Computed values

r2SCAN meta-GGA run on (101)-oriented Ru2Sn2Zn3 surface in Pnma, Zn-terminated, with Ru beneath finished: displacement of surface zinc atoms away from the middle of the slab = -0.51 Å
r2SCAN+rVV10 run on As2BaIn2 in P6_3/mmc finished: EFG Vzz (Ba) = -1.74 ×10²¹ V/m², EFG asymmetry parameter η at the Ba site = 0.00, magnitude of CQ(Ba) = 9.93 MHz, highest Ba NQR frequency = 4.97 MHz, EFG Vzz (In) = -10.1 ×10²¹ V/m², EFG asymmetry parameter η at the In site = 0.00
HSE06 hybrid DFT run on chalcopyrite MgSiAs2 in I-42d finished: calculated band gap = 1.82 eV; vs observed: band gap = 1.83 eV
r2SCAN+rVV10 run on SiBiP in P3m1 finished: real part ε1 of the complex permittivity for 633 nm light = 7.2, imaginary relative permittivity (2nk) at 633 nm = 3.0
r2SCAN meta-GGA run on Ni3Si in Pm-3m, Ni 2p core level, reference: NiAl, in space group 221 finished: electron binding energy with the Fermi level taken as zero = 852.49 eV, chemical shift of the core level = -0.31 eV, core-level binding energy shift due to initial-state effects = -0.07 eV, relaxation contribution to the binding energy shift = -0.24 eV
r2SCAN meta-GGA run on FeGaS7Sm3 in P6_3 (remark: 4f levels left out) finished: energy above the convex hull = 3 meV atom⁻¹, crystal density = 5.19 g/cm^3, net magnetic moment excluding 4f moments = 0.00 μB per formula unit
HSE06 hybrid DFT run on Ag3S4V in I-42m finished: calculated minimum direct energy gap = 1.58 eV, calculated E_gap with SO coupling = 1.04 eV
r2SCAN+U run on BaZnCoF6 in C2/c finished: energy offset ΔE to the next same-spin valence band = 0.00 eV, separation of the valence-band edges of the two spin channels = 0.86 eV
r2SCAN meta-GGA run on DyP2Ru2 in I4/mmm finished: Dy 5d electron count per atom (filled states) = 2.2, occupied Dy 5d band centre relative to EF = -3.41 eV, Ru 4d electron count per atom (filled states) = 7.4, occupied Ru 4d band centre relative to EF = -3.29 eV, P 3p electron count per atom (filled states) = 3.4, occupied P 3p band centre relative to EF = -5.57 eV
HSE06 hybrid DFT run on orthorhombic Sb2Se3 in Pnma finished: calculated minimum direct energy gap = 0.76 eV, calculated E_gap with SO coupling = 0.69 eV, calculated smallest direct gap including spin–orbit coupling (SOC) = 0.69 eV; vs observed: smallest direct gap = 1.17 eV (orthorhombic, 298 K), band gap = 1.2 eV (300 K)
SevenNet-l3i5 (machine-learned potential) run on Al3Ir2Pt in P4/mmm finished: lowest zone-center optical phonon frequency (negative if imaginary) = 34.85 cm-1
PBE0 run on alpha-Al2O3, germanium–germanium complex (Ge(Al)–Ge(Al)) (remark: some electrons of Ge_Al–Ge_Al(-4) may be the host's own; some electrons of Ge_Al(-3) may be the host's own) finished: binding energy for Ge(Al)′′′ + Ge(Al)′ ⇌ (Ge(Al)-Ge(Al))′′′′ (positive = bound) = -0.48 eV
Eliashberg theory (on r2SCAN's linear response, with PBEsol's spin-orbit correction) run on Ta3VRe4 in Im-3m, spin-orbit: if heavy finished: Tc from the isotropic Eliashberg equations using r2SCAN with any SOC correction applied = 0.0 K, anisotropic Migdal–Eliashberg critical temperature Tc (r²SCAN, SOC-corrected where applicable) = 0.0 K, r2SCAN electron-phonon coupling constant λ including any spin-orbit correction = 0.11, logarithmic average phonon frequency ω_log in r2SCAN, including any spin-orbit correction = 20.1 meV, linear specific heat coefficient γel (r2SCAN, incl. any SOC correction) = 4.13 mJ/(mol K²), λ⟨ω²⟩ = 58 meV²
r2SCAN+rVV10 run on XeF2(101) grown on hexagonal MoTe2(0001) finished: work of separation W_sep = 0.243 J m⁻², shortest interatomic distance across the interface = 3.16 Å, interfacial dipole energy = 0.323 eV
r2SCAN meta-GGA run on Y3Au2Al9 in Immm finished: wavelength of the reflectance dip = 660 nm, reflectivity at the dip = 57 %
r2SCAN meta-GGA run on GaMg5Pt4 in P4/mmm finished: spectral width of the hyperbolic regime = 0.00 eV, average imaginary part of the interband relative permittivity (800–2500 nm) = 43
G0W0+BSE run on SrCaRuH6 in F-43m finished: RI at 589 nm (incl. excitons) = 2.115
r2SCAN meta-GGA run on Pt3Rh in I4/mmm finished: elastic constant C11 = 339 GPa, elastic constant C12 = 215 GPa, elastic constant C13 = 210 GPa, elastic constant C33 = 330 GPa, elastic constant C44 = 115 GPa, elastic constant C66 = 118 GPa
r2SCAN meta-GGA run on V6CP2 in C2/m finished: unscreened plasma energy of the conduction electrons = 3.36 eV, lowest of the three principal unscreened plasma energies = 3.23 eV, position of the lowest plasmon resonance = 22.56 eV, localised surface plasmon Q factor (−ε1/ε2) for 633 nm light = 0.01, solar absorptance of an opaque sample = 40 %, luminous transmittance of a 10 nm thick film = 19 %
r2SCAN+U run on Rb3Cu2F6 in I4/mmm finished: Cu local moment = 0.42 Bohr magnetons
OFR2 run on InB4P5 in Imm2 finished: volume = 13.8 A^3/atom
DFT (PBEsol) run on FeCo5Al6 in Cmmm, neutral Al-on-Co antisite (site 3 of 3), 36-atom cell, from the pure elements finished: energy of formation = 1.75 eV
r2SCAN meta-GGA run on GdY3O6 in C2 finished: bulk-to-shear modulus ratio = 2.30, speed of sound (longitudinal) = 6.38 km/s, transverse speed of sound = 3.35 km/s, Debye velocity = 3.75 km/s, characteristic Debye temperature Θ = 451 K, minimum lattice thermal conductivity κ_min = 1.2 W m⁻¹ K⁻¹
r2SCAN+U run on K2FeF5 in C2/m finished: TMF = 150 K, Weiss constant θ = -153 K, energy span of the magnon dispersion = 15 meV, spin-wave velocity vsw (maximum) = 6.6 km/s, slowest spin-wave velocity vsw = 0.64 km/s; vs observed: K2FeF5 (Pna21): Curie-Weiss temperature = -125 K (powder, Curie-Weiss fit above 200 K)
r2SCAN+U run on CoO6Pt2 in P-31m finished: bulk modulus K = 162 GPa
r2SCAN meta-GGA run on IrP2RuSr in I-4m2 finished: Ru 4d electron count per atom (filled states) = 7.3, occupied Ru 4d band centre relative to EF = -3.21 eV, Ir 5d electron count per atom (filled states) = 7.9, occupied Ir 5d band centre relative to EF = -4.06 eV, P 3p electron count per atom (filled states) = 3.7, occupied P 3p band centre relative to EF = -4.94 eV
r2SCAN+rVV10 run on C13H16FNO in P21 finished: distance between the nearest hydrogen and nitrogen atoms = 1.02 Å, distance between the nearest carbon and hydrogen atoms = 1.08 Å, distance between the nearest carbon and oxygen atoms = 1.24 Å, distance between the nearest carbon and fluorine atoms = 1.35 Å, nearest-neighbour spacing d(C–C) = 1.38 Å
r2SCAN meta-GGA run on Li2O3Ta in Immm finished: ρ × λ (worst axis) = 236 ×10⁻¹⁶ Ω m²
r2SCAN meta-GGA run on CdZn4S2Te3 in Cm, neutral Zn vacancy (site 1 of 4), 30-atom cell, from the pure elements finished: energy of formation = 2.74 eV
vdW-DF-cx run on Mo2S3 in P2_1/m finished: formation energy from the elements = -0.82 eV/atom; vs observed: formation enthalpy = -98 kcal/mol (298 K)
r2SCAN+rVV10 run on CsGeIr in P4/nmm finished: volume = 35.2 A^3/atom
r2SCANh run on Cu16GeS16Si8Te16Zn7 in P2 finished: formation energy from the elements = -0.43 eV/atom